## NaPu2F7 [R-3m]
r²SCAN+U results
volume: 15.8 Å³/atom

## In<sub>2</sub>Cr<sub>3</sub>F<sub>8</sub> [P-1]
r²SCAN+U+rVV10 results
mean Bader charge (In): 0.88 e
mean Bader charge (Cr): 1.54 e
mean Bader charge (F): -0.80 e

## Ti2Mo2SiB6 [Cmmm]
PBEsol results
formation energy: -0.81 eV/atom

## Zr<sub>3</sub>O<sub>3</sub>N<sub>2</sub> [Cm], at 600 K
r2SCAN results
lattice thermal conductivity within one 100 nm grain (a): 3.6 W/(m K)
lattice thermal conductivity within one 100 nm grain (b): 5.0 W/(m K)
lattice thermal conductivity within one 100 nm grain (c): 4.9 W/(m K)

## calcium-ferrite-type CaCo<sub>2</sub>O<sub>4</sub>
the Bethe-Salpeter equation (on r²SCAN's bands) results
binding energy of the lowest singlet exciton by the Bethe-Salpeter equation: 0.660 eV
height of the lowest singlet exciton above the lowest triplet: 544.7 meV
separation of the lowest singlet from the first that isn't dark: 39 meV

## BaPb [Cmcm]
r2SCAN results
permittivity at 633 nm (ε1): 7.9
permittivity at 633 nm (ε2): 16

## h-BN, N<sub>B</sub>-H<sub>i</sub>
HSE06 results
remark: some electrons of N_B–H_i(-3) may be the host's own; N_B–H_i(-3) may not be converged; the host may rearrange around N_B(-1)
binding energy (positive if they attract) (N_B(-1) + H_i(-1) + e⁻ → N_B–H_i(-3)): 2.29 eV

## KRhSnO<sub>4</sub> [Imma]
r2SCAN results
formation energy: -1.43 eV/atom

## Zr<sub>3</sub>Fe<sub>7</sub>B<sub>2</sub> [R-3m]
r2SCAN results
largest spin moment within a sphere: 2.66 μB

## cubic inverse perovskite Ca<sub>3</sub>GeO
HSE06 results
lowest optical phonon at the zone centre (negative if imaginary): 115.2 cm⁻¹

## Ra2BaNb2O8 [C2/c]
r2SCAN results
density: 6.33 g/cm³
energy above competing phases: 15 meV/atom
cohesive energy: 6.23 eV/atom

## rhombohedral LaNiO<sub>3</sub>, -1.5% biaxial strain in the (0001) plane
PBEsol results
volume: 10.8 Å³/atom
observed: unstrained LaNiO3 (R-3c): volume = 11.25 Å³/atom (diffraction)